HSE06 predicts that LiSbS2 [Fdd2] has a calculated Eg^dir of 0.95 eV.

r²SCAN+rVV10 gives Si6C8N3F15 [P-3] a compression modulus of 56 GPa.

r2SCAN predicts that RbMnCrS2 [Cccm] has a calculated energy gap of 1.34 eV.

r2SCAN predicts that CaZn2As2 [P-3m1] (under 6 GPa pressure) has an electron effective mass m* of 0.30 m₀.

r2SCAN predicts that Na2PdH2 [I4/mmm] has a heat of formation of -0.33 eV/atom.

r2SCAN gives SrBrCl [P4/nmm] a heat of formation of -2.62 eV/atom.

HSE06 gives PbBe3O4 [P-62c] a calculated Eg^dir of 4.48 eV.

PBE0 gives Na2CaZrO4 [P1] a total magnetic moment per atom of 0.00 μ_B/atom.

r²SCAN+D3(BJ) gives corundum-type In2O3 [R-3c] a static k value of 11.9.

PBEsol predicts that A15 Zr3Sn has an electronic DOS in a window of about ±0.2 eV centered on the Fermi energy of 1.383 states/eV per atom.

r²SCAN+rVV10 predicts that CsIr2B2 [I4/mmm] has a total magnetic moment per atom of 0.00 μ_B/atom.

the Bethe-Salpeter equation (on r²SCAN's bands) predicts that Na2LiVO4 [Pc] (gap: G0W0) has a BSE binding energy of the lowest singlet exciton of 3.077 eV, an energy offset ΔE of the lowest optically bright exciton from the lowest singlet state of 382 meV, an offset above S1 of the lowest singlet exciton that is not optically dark of 382 meV, a total oscillator strength of the lowest bright exciton of 0.22 per nm³, a f_osc (first bright exciton, optimal polarization) of 0.7 per nm³ and a ΔEST of 325.8 meV.

GW (G0W0@PBE) gives BN [F-43m] ((110) in-plane biaxial strain of +2%) a calculated lowest direct band-gap energy E_dir of 10.39 eV. As measured, BN (hexagonal (h-BN), P63/mmc) has a smallest direct gap of 6.45 eV (film, doped, 300 K, photocurrent excitation spectroscopy).

r2SCAN predicts that MnFe3B [Amm2] has a density ρ of 7.41 g/cm^3, an E_compound − E_competing phases of 56 meV/atom, a cohesive energy of 4.81 eV/atom and a density of states at the Fermi energy of 0.48 per eV per atom.

PBEsol predicts that La2Ir2I [P-6m2] has an intrinsic resistivity at 300 K of 130.5 μΩ·cm.

PET-OMAD-S (machine-learned potential) predicts that In2GaAlAs4 [P-42m] has a volume of 25.4 Å^3/atom.

r²SCAN+D4, averaged at 300 K gives Ga2S3 [R-3m] a ⟨mh*⟩ of 0.90 m₀.

r²SCAN+rVV10 gives ThSbAs [P4/nmm] a principal EFG component Vzz at Sb of -35.47 10²¹ V/m², a field-gradient asymmetry (Vxx − Vyy)/Vzz at the Sb nucleus of 0.00 and a max ν_NQR(¹²¹Sb) of 139.7 MHz.

rev-vdW-DF2 gives KClO4 [I4_1/a] a density ρ of 2.56 g/cm^3. Measurements on KClO4 (orthorhombic, Pnma) find a density of 2.52 g/cm³.

r2SCAN predicts that ε-GaSe has an electron effective mass m* of 0.14 m₀. As measured, GaSe (phase not stated) has an electron mass of 1.6 m_e (along c, indirect-gap conduction band minimum).

LDA gives LiSbTe2 [R-3m] a ΘD (elastic) of 219.6 K.

PBE gives ZrCu2 [I4/mmm] a heat of formation of -0.14 eV/atom.

VASP (PBEsol, Makov-Payne) gives 10^19 cm⁻³ Si in AlGaN with 86% Al, grown at 750 °C and Δμ(N) = −1 eV a log10 electron carrier concentration (cm^-3) of 17.56, a log10 of the fixed negative charge density in cm⁻³ of 17.73 and a thermodynamic supersaturation of the donor impurity of 0.390 eV.

PBEsol gives chalcopyrite GaAlN2 a min. optical phonon freq. at Γ (imag. as negative) of 213.3 cm^-1.

r²SCAN+U gives Sr4Co3RhO12 [P1] a heat of formation of -1.94 eV/atom.

r2SCAN gives SrEu(HF2)2F2 [P4mm] (remark: the magnetic order is undecided) a total magnetic moment per atom of 0.70 μ_B/atom.

r2SCAN predicts that Mg2PtAl [P6_3/mmc] has a density ρ of 6.35 g/cm^3, an E_compound − E_competing phases of -65 meV/atom, a cohesive energy of 3.93 eV/atom and a density of states at the Fermi energy of 0.27 per eV per atom.

PBE predicts that CeTcAl2 [Cmcm] has a density ρ of 6.28 g/cm^3, an E_compound − E_competing phases of -56 meV/atom, a cohesive energy of 5.01 eV/atom and a density of states at the Fermi energy of 0.52 per eV per atom.

LDA gives hexagonal La2O3 (uniaxial strain ε = -1.2% along [0001]) (remark: doubtful) a hole conductivity effective mass (directional harmonic mean) of 1.788 m₀.

r2SCAN predicts that tetragonal ZrH2 (under 8 GPa pressure) has an electronic DOS in a window of about ±0.2 eV centered on the Fermi energy of 0.173 states/eV per atom, an average Fermi velocity of 4.982 10⁵ m/s, a direction-averaged ωp of 3.952 eV, an intraband plasma frequency ωp (E ∥ ab) of 3.903 eV, a Drude plasma frequency for light polarized along c of 4.048 eV and a product of resistivity and electron mean free path, averaged over directions of 19.01 10⁻¹⁶ Ω m².

PBE predicts that rock-salt NaF [Fm-3m] has a calculated energy gap of 6.09 eV. Experiment gives NaF (Fm-3m) an optical gap of 10.6 eV (lowest absorption peak).

PBE predicts that Ni3In2Sb2 [Cm] has a lattice parameter a of 12.39 angstrom, a lattice parameter b of 4.069 angstrom, a c-axis lattice parameter of 5.291 angstrom and a ∠(a, c) of the conventional cell of 104.9 deg.